Compound, Space group, System, Theory, Remark, Result, experimental value
AuCdSb, F-43m, holes, HSE06+SOC, -, absolute Seebeck coefficient S(T = 900 K) at doping level N = 1e+18 cm⁻³ 7 uV/K; absolute Seebeck coefficient S(T = 900 K) at doping level N = 1e+19 cm⁻³ 7 uV/K; absolute Seebeck coefficient S(T = 900 K) at doping level N = 1e+20 cm⁻³ 7 uV/K; absolute Seebeck coefficient S(T = 900 K) at doping level N = 1e+21 cm⁻³ 9 uV/K, -
alpha-zirconium nitride chloride, -, -, r²SCAN+rVV10, -, stiffness matrix element C44 12.7 GPa; stiffness matrix element C55 16.6 GPa; stiffness matrix element C66 87.2 GPa, -
Mn₃PtO₈, R-3m, -, r²SCAN+U+rVV10, without LO-TO splitting, highest Γ-point phonon frequency 639 cm⁻¹, -
C6H6N4S4, C2/c, -, r²SCAN+SOC, -, r2SCAN+SOC band gap 3.49 eV, -
Ba3Sc2O5Br2, I4/mmm, -, r²SCAN+rVV10, -, stiffness matrix element C11 148 GPa; stiffness matrix element C12 78.1 GPa; stiffness matrix element C13 37.6 GPa; stiffness matrix element C33 68.9 GPa; stiffness matrix element C44 35.7 GPa; stiffness matrix element C66 82.6 GPa, -
lutetium carbodiimide, R-3c, -, r²SCAN, -, cell volume per atom 15.3 A^3/atom, "volume = 15.13 Å³/atom (293 K, diffraction)"
C₈H₇CuIN₃, P-1, -, r²SCAN+rVV10, -, energy separation between the two highest valence bands 0.12 eV, -
FrS₂AtO₈, C2/m, -, r²SCAN, -, EFG tensor eigenvalue V_zz for At -490 ×10²¹ V/m²; EFG asymmetry parameter η at the At site 0.07, -
Ti₃ZnO, P4/mbm, -, GGA-PBEsol, -, resistivity of a square wire of width 8 nm at 300 K 86.5 μΩ·cm, -
film of V₃B₄ (001) [Immm] on Sc₃InN (100) [Pm-3m], -, -, r²SCAN+rVV10, -, work per unit area to separate the interface into two free surfaces 2.77 J/m²; minimum distance across the interface d_min 2.43 Å; contact potential difference Φ(V₃B₄) − Φ(Sc₃InN) 0.754 eV, -
silicon boron magnesium oxide glass (Si₀.₆₅B₀.₂₁Mg₀.₁₄O₁.₇₅₅), -, -, r²SCAN+rVV10, a learned potential made the glass, mass density (ρ) 2.250 g/cm3; modulus of elasticity 57.828 GPa; average cation coordination number 3.868; avg. bond length 1.641 Å; formation energy per atom -2.867 eV per atom, -
ZnAlNSe, R3m, -, MACE-MPA-0 (machine-learned potential), -, cell volume per atom 15.7 A^3/atom, -